Computed values

Crystal	Space group	System	expt.	Functional	Remark	Result
Dy5Tl3	P63/mcm	-	-	r2SCAN meta-GGA	4f levels left out	computed band gap 0.00 eV
monoclinic GaZnAu₂Cu	P2₁/m	-	-	r2SCAN meta-GGA	-	interband ε2 (3 eV) 9.9; interband ε2 (5 eV) 4.6
monoclinic ZrAsO₄	Cm	electrons in the conduction band	-	r2SCAN + SOC	-	highest power factor over relaxation time (300 K) 13 ×10¹⁰ W/(m K² s); highest power factor over relaxation time (600 K) 26 ×10¹⁰ W/(m K² s); highest power factor over relaxation time (900 K) 28 ×10¹⁰ W/(m K² s)
LaRhZn4	F-43m	-	-	r2SCAN meta-GGA	-	energy above hull 107 meV/atom; cohesive energy 2.93 eV/atom; density 8.30 g/cm³
tetragonal MnU₆	I4/mcm	-	band gap 0 eV (a metal, no gap)	r2SCAN meta-GGA	-	computed band gap 0.00 eV
Li2Ba2UO6	R-3m	-	-	r2SCAN meta-GGA	-	field gradient Vzz (Li) 0.47 ×10²¹ V/m²; field gradient's asymmetry (Li) 0.00; quadrupole coupling size (Li) 0.455 MHz; highest NQR line (Li) 0.227 MHz; field gradient Vzz (Ba) 5.58 ×10²¹ V/m²; field gradient's asymmetry (Ba) 0.00
monoclinic MoNa₃N₃	Cc	-	-	HSE06 hybrid DFT	-	computed least direct gap 2.52 eV; computed band gap with spin-orbit coupling 2.52 eV
rhombohedral ScZn₂Te₄	R3̄m	-	-	r2SCAN+rVV10	-	net magnetic moment 0.00 μB/atom
rhombohedral Ti₂MgCaO₆	R3	-	-	r2SCAN meta-GGA	-	highest polar longitudinal frequency 786 cm-1
Y2Ag2SeS3	Cm	-	-	r2SCAN meta-GGA	signs depend on the cell's orientation	piezoelectric strain coefficient (d11) 1.5 pC/N; piezoelectric strain coefficient (d12) -0.5 pC/N; piezoelectric strain coefficient (d13) -0.9 pC/N; piezoelectric strain coefficient (d15) -1.5 pC/N; piezoelectric strain coefficient (d24) 4.5 pC/N; piezoelectric strain coefficient (d26) -3.5 pC/N
Zr2N	P42/mnm	neutral N vacancy	-	r2SCAN meta-GGA	-	change of the net moment by a vacancy 0.00 μB
cubic OsNbLiSi	F4̄3m	-	-	MACE-MPA-0+D3(BJ) (machine-learned potential)	-	bulk modulus 253 GPa
RbLiZnO2	C2/m	-	-	DFT (PBEsol)	-	shear modulus (Hill average) 30.69 GPa; Young's modulus (Hill average) 78.81 GPa; Poisson's ratio (Hill average) 0.284
monoclinic AlZn₂AgLa₄	C2/m	C2/m-type ordering	-	r2SCAN meta-GGA	-	density of states within about 0.4 eV of the Fermi level 0.856 states/eV per atom
monoclinic HCl₃	P2₁/m	-	-	MVS	-	onset of strong absorption (10 per μm) 3.459 eV; reflectance at 589 nm 8.017 %; refractive index at 589 nm 1.790; extinction coefficient at 589 nm 0.000; refractive index at 193 nm 1.835; extinction coefficient at 193 nm 0.055
monoclinic C₅H₆N₂O₄	C2/c	-	-	r2SCAN+rVV10 shifted to the HSE06 gap	-	refractive index at long wavelengths 1.71; electronic permittivity 2.92; refractive index at 589 nm 1.74; birefringence at long wavelengths 0.167; birefringence at 589 nm 0.183; Abbe number 31